{"compound": "AlCuO₂", "space_group": "C2", "method": "MACE-MPA-0 (machine-learned potential)", "remark": "doubtful", "bulk modulus [GPa]": 132, "expt.": "AlCuO2 (R-3m): bulk modulus = 200 GPa (high-pressure X-ray diffraction)"}
{"compound": "x-Ca2SiO4", "space_group": "P21/c", "method": "r2SCAN", "bulk modulus [GPa]": 78}
{"compound": "RhCoVNb₅", "space_group": "Pmm2", "method": "PET-OMat-S (machine-learned potential)", "bulk modulus [GPa]": 193}
{"compound": "Cu₇Rh₂", "space_group": "P3̄1m", "method": "SevenNet-l3i5 (machine-learned potential)", "bulk modulus [GPa]": 155}